Cu<sub>2</sub>MgSiSeS<sub>3</sub> (space group Cm), Vac<sub>S</sub> defect, Wyck. 2a, frac. coords. 0.89 0 0.73, most defect-favoring growth limit
functional: r2SCAN with HSE06 band edges
remark: further charges may be stable
formation energy with Fermi level in mid gap: 2.38 eV

Ca<sub>2</sub>PtIn<sub>3</sub> (space group P6<sub>3</sub>/mmc)
functional: r2SCAN meta-GGA
resistivity times mean free path along worst axis: 22.6 ×10⁻¹⁶ Ω m²

CrZnAl<sub>2</sub> (space group I-4m2)
functional: GGA-PBEsol
lowest optical phonon at the zone centre (negative if imaginary): 187.7 cm⁻¹

NiSO4 (space group Cmcm)
functional: r2SCAN meta-GGA
energy of formation: -1.39 eV per atom
measured: formation enthalpy -873 kJ/mol (powder, 298.15 K, calorimetry)

C<sub>28</sub>H<sub>24</sub>Cl<sub>2</sub>CuN<sub>16</sub>O<sub>8</sub> (space group P-1)
functional: r2SCAN+rVV10
other spins edge below the valence band top: 0.14 eV
other spins edge above the conduction band bottom: 1.17 eV

ZrPd<sub>2</sub>Si<sub>2</sub> (space group I4/mmm)
functional: r2SCAN meta-GGA
highest phonon energy: 65 meV

TlNpCl<sub>5</sub> (space group C2/c)
functional: r2SCAN+U
mean Bader charge (Tl): 0.82 e
mean Bader charge (Np): 2.35 e
mean Bader charge (Cl): -0.63 e

Sr<sub>6</sub>Sb<sub>2</sub>PSe (space group P2<sub>1</sub>/c)
functional: HSE06 hybrid DFT
computed band gap: 0.00 eV

CuAg<sub>6</sub> (space group C2/m)
functional: r2SCAN meta-GGA
resistivity times mean free path along worst axis: 9.43 ×10⁻¹⁶ Ω m²

HfTiMnCo (space group F-43m)
functional: r2SCAN meta-GGA
interband ε2 (3 eV): 24
interband ε2 (5 eV): 14

LaCuGaGe<sub>2</sub> (space group I-4m2)
functional: r2SCAN meta-GGA
reflectance (450 nm): 57 %
reflectance (550 nm): 55 %
reflectance (633 nm): 59 %
reflectance (650 nm): 59 %

Th3As2Se (space group Immm)
functional: r2SCAN+rVV10
bulk modulus: 108 GPa